Experimental results

compound	unit-cell volume (measured) [Å³]
MgTb (CsCl type, Pm-3m, Z = 1, 298 K)	54.18
KAs (P212121, 16 atoms per cell, 293 K, diffraction)	498
UAu2Si2 (ThCr2Si2 type, I4/mmm, 10 atoms per cell, annealed at 800 C, X-ray powder diffraction)	182.5
AgBiP2Se6 (R-3, hexagonal axes, Z = 6, 293 K, diffraction)	1518
PdS (tetragonal, P42/m, 16 atoms per cell)	274.1
PtBi (NiAs type, P63/mmc, 4 atoms per cell)	88.32
PbO (P4/nmm, 4 atoms per cell, diffraction)	79.17
Cs2GeCl6 (Fm-3m, 36 atoms per cell, diffraction)	1064
VAs (Pnma, Z = 4, powder X-ray diffraction)	123.9
Mn6Ni16As7 (Fm-3m, Z = 4, diffraction)	1482
Cu3Se2 (P-421m, Z = 2)	175.4
NaTl (NaTl type, Fd-3m, Z = 8, measured at 300 K, corrected to 10 K for thermal expansion)	408.5
NiP2H16O10 (C2/c, Z = 4, 293 K, diffraction)	1065
PbHfS3 (Pnma, Z = 4, diffraction)	467.9
CaPd2 (C15 Cu2Mg type, Fd-3m, Z = 8)	450.3
CuFeSe2 (eskebornite, I-42d, Z = 4)	336.4
EuGa2Ge4 (alloy, Cmcm, 28 atoms per cell, Guinier powder X-ray diffraction)	616.2
Ga17Rh10 (P-4c2, Z = 4, diffraction)	1604
CoBMo (Pnma, 12 atoms per cell, diffraction)	123.1
NiP4O11 (P21/c, Z = 4, 299 K, diffraction)	822.5
In2S3 (I41/amd, 80 atoms per cell, 80 K, high-resolution powder XRD)	1869
Sc2O3 (Ia-3, 80 atoms per cell, diffraction)	918.3
Mn2TiO4 (cubic spinel, Fd-3m, 56 atoms per cell, ceramic, as sintered, X-ray diffraction)	654
Cu2Se (C1 (fluorite or antifluorite type), Fm-3m, 12 atoms per cell)	190